DFT results

compound, space group, experimental value, functional, remark, calculated band gap [eV]
Ga4AlPSb4, R3m, -, HISS, doubtful, 0.23
α-B2O3, P3121, "band gap 9.0 eV (α, hexagonal)", r²SCAN+rVV10, -, 7.39
GeAs2, Pbam, band gap 1.06 eV, HSE06, -, 1.30
Ba8Te3SeH8, C2/m, -, DD-r²SCANH, -, 2.92